Calculated properties

Task: estimate the r2SCAN result for InAlWO6 (P-31c).
Answer: CV,m at 50 K 19.8 J/(mol K), CV,m at 100 K 55.8 J/(mol K), CV,m at 200 K 119.7 J/(mol K), CV,m at 298 K 160.2 J/(mol K), CV,m at 600 K 203.4 J/(mol K) and CV,m at 1000 K 216.9 J/(mol K)

Task: estimate the r2SCAN result for TiW₇ (Im3̄m, no. 229).
Answer: heat capacity Cp at room temperature 191.2 J/(mol K), specific heat (300 K) 0.143 kJ/(kg K) and Cel 2.4 J/(mol K)

Q: What does r2SCAN give for BFeV (P6̄2m, no. 189)?
A: The E_hull is 111 meV atom⁻¹, the cohesion energy is 5.68 eV atom⁻¹, the total density of states (TDOS) at EF is 0.59 per eV per atom, the bare Sommerfeld coefficient is 4.14 mJ/(mol K²) and the density is 6.86 g/cc.

Q: What does r2SCAN give for CeP₄Pu₃ (Cmmm, no. 65)?
A: The E_hull is 0.0 meV atom⁻¹, the cohesion energy is 4.98 eV atom⁻¹, the total density of states (TDOS) at EF is 0.96 per eV per atom, the bare Sommerfeld coefficient is 18.16 mJ/(mol K²), the density is 8.63 g/cc and the SOC-corrected formation energy is -1.583 eV atom⁻¹.

Task: estimate the r2SCAN result for AuTaZr (P4/nmm, no. 129).
Answer: E_hull 57 meV atom⁻¹, cohesion energy 6.04 eV atom⁻¹, total density of states (TDOS) at EF 0.80 per eV per atom, bare Sommerfeld coefficient 5.67 mJ/(mol K²), density 13.52 g/cc and SOC-corrected formation energy -0.360 eV atom⁻¹

Task: estimate the PBEsol+DMFT result for Ge₂Ni (Pnnm, no. 58).
Answer: γel 2.835 mJ/(mol K²)

Task: estimate the r2SCAN result for Nb₃Si₃V₂ (P6₃/mcm, no. 193).
Answer: E_hull 20 meV atom⁻¹, cohesion energy 6.01 eV atom⁻¹, total density of states (TDOS) at EF 0.69 per eV per atom, bare Sommerfeld coefficient 12.96 mJ/(mol K²) and density 6.56 g/cc

Q: What does PBEsol+DMFT give for Ag₆Co₂Ti₃Zr₅ (I4mm, no. 107) (at 5 GPa)?
A: The γel is 54.38 mJ/(mol K²).

Task: estimate the PBEsol+DMFT result for a (100) film of NiS2 (about 9 Å thick, with O for the outermost S).
Answer: γel 10.431 mJ/(mol K²)

Q: What does PBEsol+DMFT give for A15 Mo₃Sn?
A: The γel is 6.408 mJ/(mol K²).

Task: estimate the r2SCAN result for Au₂Co₃La₈ (C2/m, no. 12).
Answer: E_hull 114 meV atom⁻¹, cohesion energy 4.25 eV atom⁻¹, total density of states (TDOS) at EF 0.94 per eV per atom, bare Sommerfeld coefficient 29.0 mJ/(mol K²), density 6.88 g/cc and SOC-corrected formation energy -0.217 eV atom⁻¹

Q: What does PBEsol give for CaO₂ (Immm, no. 71)?
A: The min. optical phonon freq. at Γ (imag. as negative) is 222.8 cm^-1, the mean coefficient of linear thermal expansion at room temperature is 13.04 10⁻⁶/K, the Gruneisen gamma at room temperature is 1.448, the CP(T = 300 K) is 61.65 J/(mol K) and the entropy at 298.15 K is 62.52 J/(mol K).

Q: What does r2SCAN give for FeIrZr₂ (Fm3̄m, no. 225)?
A: The E_hull is 59 meV atom⁻¹, the cohesion energy is 6.34 eV atom⁻¹, the total density of states (TDOS) at EF is 0.44 per eV per atom, the bare Sommerfeld coefficient is 4.20 mJ/(mol K²), the density is 10.36 g/cc and the SOC-corrected formation energy is -0.551 eV atom⁻¹.

Task: estimate the r2SCAN result for G-phase Co₁₆Ge₇Zr₆.
Answer: CV,m at 50 K 119 J/(mol K), CV,m at 100 K 386 J/(mol K), CV,m at 200 K 603 J/(mol K), CV,m at 298 K 664 J/(mol K), CV,m at 600 K 708 J/(mol K) and CV,m at 1000 K 719 J/(mol K)

Q: What does PBEsol+DMFT give for MnSb2 (Pnnm)?
A: The γel is 46.98 mJ/(mol K²).

Q: What does r2SCAN give for Ca₂Cu₃O₅ (Cmmm, no. 65)?
A: The CV,m at 50 K is 29 J/(mol K), the CV,m at 100 K is 94 J/(mol K), the CV,m at 200 K is 172 J/(mol K), the CV,m at 298 K is 206 J/(mol K), the CV,m at 600 K is 237 J/(mol K) and the CV,m at 1000 K is 245 J/(mol K).

Task: estimate the PBEsol result for A15 Nb3Os (Pm-3n).
Answer: min. optical phonon freq. at Γ (imag. as negative) 127.7 cm^-1, mean coefficient of linear thermal expansion at room temperature 5.355 10⁻⁶/K, Gruneisen gamma at room temperature 1.648, CP(T = 300 K) 96.60 J/(mol K) and entropy at 298.15 K 128.44 J/(mol K)

Task: estimate the r2SCAN result for Mg₆ScY₃ (P2₁/m, no. 11).
Answer: E_hull 24 meV atom⁻¹, cohesion energy 2.74 eV atom⁻¹, total density of states (TDOS) at EF 0.75 per eV per atom, bare Sommerfeld coefficient 17.6 mJ/(mol K²) and density 2.95 g/cc

Q: What does r2SCAN give for CaGaGeLa (Amm2, no. 38)?
A: The E_hull is 52 meV atom⁻¹, the cohesion energy is 3.97 eV atom⁻¹, the total density of states (TDOS) at EF is 0.38 per eV per atom, the bare Sommerfeld coefficient is 3.56 mJ/(mol K²) and the density is 5.03 g/cc.

Q: What does r2SCAN give for BPd₄Sr (Pnma, no. 62)?
A: The E_hull is 0.0 meV atom⁻¹, the cohesion energy is 4.62 eV atom⁻¹, the total density of states (TDOS) at EF is 0.27 per eV per atom, the bare Sommerfeld coefficient is 3.84 mJ/(mol K²) and the density is 8.69 g/cc.

Q: What does r2SCAN give for Ba₂HfO₆Ta (Fm3̄m, no. 225)?
A: The min. optical phonon freq. at Γ (imag. as negative) is 115.0 cm^-1, the mean coefficient of linear thermal expansion at room temperature is 6.301 10⁻⁶/K, the Gruneisen gamma at room temperature is 1.439, the CP(T = 300 K) is 208.5 J/(mol K) and the entropy at 298.15 K is 236.5 J/(mol K).

Task: estimate the r²SCAN+rVV10 result for La7PdBr12 (R-3).
Answer: E_hull 60 meV atom⁻¹, cohesion energy 4.49 eV atom⁻¹, total density of states (TDOS) at EF 0.40 per eV per atom, bare Sommerfeld coefficient 18.6 mJ/(mol K²) and density 4.88 g/cc

Task: estimate the r²SCAN+U result for Cr₃O₈Zn₂ (P6₃mc, no. 186).
Answer: CV,m at 50 K 25 J/(mol K), CV,m at 100 K 81 J/(mol K), CV,m at 200 K 181 J/(mol K), CV,m at 298 K 239 J/(mol K), CV,m at 600 K 298 J/(mol K) and CV,m at 1000 K 315 J/(mol K)

Q: What does r2SCAN give for ErCoC2 (Amm2)?
A: The S_vib(50 K) is 6.0 J/(mol K), the S_vib(100 K) is 22.4 J/(mol K), the S_vib(200 K) is 54.8 J/(mol K), the S_vib(298 K) is 81.2 J/(mol K), the S_vib(600 K) is 138.8 J/(mol K) and the S_vib(1000 K) is 186.0 J/(mol K).

Task: estimate the r²SCAN+U result for CaMn₂O₆Pu (Cm, no. 8).
Answer: E_hull 97 meV atom⁻¹, total density of states (TDOS) at EF 0.42 per eV per atom, bare Sommerfeld coefficient 9.9 mJ/(mol K²), density 7.25 g/cc and DOS at the Fermi level (SOC included) 0.45 per eV per atom

Task: estimate the r2SCAN result for Sc2Ga2Al (Fdd2).
Answer: E_hull 57 meV atom⁻¹, cohesion energy 4.07 eV atom⁻¹, total density of states (TDOS) at EF 0.67 per eV per atom, bare Sommerfeld coefficient 7.95 mJ/(mol K²) and density 4.58 g/cc

Q: What does r2SCAN give for Ge₃La₂Rh₄Sc (P4̄m2, no. 115)?
A: The E_hull is 15 meV atom⁻¹, the cohesion energy is 5.52 eV atom⁻¹, the total density of states (TDOS) at EF is 0.53 per eV per atom, the bare Sommerfeld coefficient is 12.5 mJ/(mol K²) and the density is 8.28 g/cc.

Q: What does PBEsol+DMFT give for Co₇Ti (Fm3̄m, no. 225) (-2.25% biaxial strain in the (001) plane, other dimensions held)?
A: The γel is 41.800 mJ/(mol K²).

Q: What does r²SCAN, harmonic give for Cd₂Zn (Fm3̄m, no. 225)?
A: The ratio of upper to lower edge energy of the lowest-energy phonon gap with the r2SCAN meta-GGA (taken as 1 if gapless) is 1.27, the r2SCAN ZPE is 18.1 meV atom⁻¹ and the r2SCAN vibrational entropy at 298 K is 140.7 J/(mol K).

Q: What does r2SCAN give for Er₄Ga₁₂Ni (Im3̄m, no. 229)?
A: The E_hull is 3 meV atom⁻¹, the total density of states (TDOS) at EF is 0.16 per eV per atom, the bare Sommerfeld coefficient is 6.6 mJ/(mol K²) and the density is 8.60 g/cc.

Q: What does r2SCAN give for BaO₁₃Ti₆ (P1̄, no. 2)?
A: The V(300 K) is 11.65 Å³/atom, the theoretical density at a temperature of 300 K is 4.51 g/cc, the static bulk modulus B0 is 136 GPa, the bulk modulus K at T = 0 K is 132 GPa, the bulk modulus K at room temperature is 128 GPa and the heat capacity Cp at room temperature is 380 J/(mol K).
In the lab, it shows a volume of 11.44 Å³/atom (diffraction).

Task: estimate the r2SCAN result for Fe₂Sc₂Zr₃ (C2/m, no. 12).
Answer: E_hull 109 meV atom⁻¹, cohesion energy 4.91 eV atom⁻¹, total density of states (TDOS) at EF 0.80 per eV per atom, bare Sommerfeld coefficient 13.23 mJ/(mol K²) and density 5.68 g/cc